crystal; symmetry; system; theory; remark; result; expt.
calcite calcium carbonate; -; -; SevenNet-l3i5 (machine-learned potential); -; cell volume per atom 13 Å3/atom; volume 12.29 Å³/atom (298 K, diffraction)
GdIr4B; P6/mmm; -; r2SCAN meta-GGA; -; "largest local moment 7.05 Bohr magnetons; spontaneous magnetization 0.87 T; absolute value of the spin polarization at EF 5 %; lowest energy among non-FM spin configurations, referenced to FM 5 meV per magnetic atom"; -
Cu2Al3; P-3m1; -2% biaxial strain in the (0001) plane; PET-MAD-S 1.6 (machine-learned potential); -; cell volume per atom 14 Å3/atom; -
AgMgPdSn; F-43m, No. 216; -; DFT-LDA; -; softest optical mode frequency at q = 0 (negative if unstable) 85.83 cm⁻¹; -
CaMg4Hg; Cmmm, No. 65; wavelength: 300, thickness: 10; PBEsol, for the best-conducting or the mean polarisation; -; energy of the first plasmon for the polarisation of highest conductivity or averaged over polarisations 10.68 eV; -
AlBN2; R3m, No. 160; -; HSE03; -; calculated band gap 4.2 eV; -
VHfS4; P2/m, No. 10; nanosheet, 2-layer; DFT-LDA; doubtful; cleavage energy Ecl 0.3 J m-2; -
HfTi2NbN4; P-6m2; -; vdW-DF-cx; -; cell volume per atom 10 Å3/atom; -
RuPt; P-6m2, No. 187; (11-20) surface plane, 6.8 Å thick film; vdW-DF-cx; -; electron work function 5.2 eV; -
zirconium chloronitride; P2_13, No. 198; -; G0W0@r2SCAN; -; calculated direct–fundamental quasiparticle gap difference (G₀W₀, electron–hole interaction neglected) 0.45 eV; -
SrAlSiH; P-3m1, No. 164; -; r2SCAN+D3; -; calculated EP at the smallest direct gap 1.38 eV; -
Ba2TiS4; Pnma; -; r2SCAN+rVV10; -; cell volume per atom 27 Å3/atom; volume 27.27 Å³/atom (diffraction)
La2RhSn4; P-1, No. 2; -; r2SCAN meta-GGA; -; "ρ 7.53 g/cm3; energy of cohesion 4.55 eV atom⁻¹; Fermi-level density of states 0.48 per eV per atom"; -
diindium trisulfide; Cc, No. 9; -; PBE+D3(BJ); -; mh* (harmonic average over directions) 0.633 m_0; -
CrWCl6; P312, No. 149; -; r2SCAN+U; -; "ρ 3.67 g/cm3; energy above the lowest-energy combination of other phases 3 meV/atom"; -
ordered CsI2.5Br0.5; P2_1/m, No. 11; -; r2SCAN+rVV10; -; "maximum n⁷p²/(ρv) for Brillouin scattering 4124 10⁻⁹ m² s/kg; dn_avg/dP 103.96 10⁻³ per GPa; maximum stress-optic constant C 141.22 per TPa; maximum acousto-optical figure of merit n⁶p²/(ρv³) for longitudinal sound waves 512.21 10⁻¹⁵ s³/kg"; -
antimonic oxide; C2/c, No. 15; element: O; r2SCAN, with a core hole; -; "mean EB(O 1s) with the core hole included 528.46 eV; range of O 1s core-level binding energies across sites 0.91 eV"; -
ZrNiP; P6_3/mmc, No. 194; (10-11) surface plane, treated as non-magnetic; r2SCAN meta-GGA; -; γ_surf 2.2 J m-2; -
Tl2ZnAlTe5; Imm2, No. 44; -; r2SCAN+rVV10; -; "solar absorption efficiency of a flat surface 58 %; localized surface plasmon resonance quality factor −ε1/ε2 at 633 nm 0.00; optical reflectance for 633 nm light 20 %"; -
NiCoFe2Se8; P-1, No. 2; -; r2SCAN+rVV10; -; "ρ 7.18 g/cm3; energy above the lowest-energy combination of other phases 22 meV/atom; energy of cohesion 3.77 eV atom⁻¹; Fermi-level density of states 0.23 per eV per atom"; -
HfSnO4; I4_1md, No. 109; -; PW91; -; mh* (harmonic average over directions) 1.766 m_0; -
SnSi2O6; C2, No. 5; -; DFT (PBE); -; cell volume per atom 14 Å3/atom; -
epsilon-HfH2; I4/mmm; -; PET-OMAD-S (machine-learned potential); -; cell volume per atom 8 Å3/atom; volume 8.79 Å³/atom (diffraction)
MgB2O4; P21/c; gap: G0W0; the Bethe-Salpeter equation (on r2SCAN's bands); -; "BSE binding energy of the lowest singlet exciton 0.850 eV; energy offset ΔE of the lowest optically bright exciton from the lowest singlet state 75 meV; energy difference ΔE between the first non-dark singlet state and the lowest singlet state 75 meV; total oscillator strength per unit volume of the lowest-energy bright exciton 0.28 per nm³; oscillator strength f of the lowest-energy bright exciton, maximized over light polarization 0.8 per nm³; energy of the lowest singlet exciton relative to the lowest triplet 122.9 meV"; -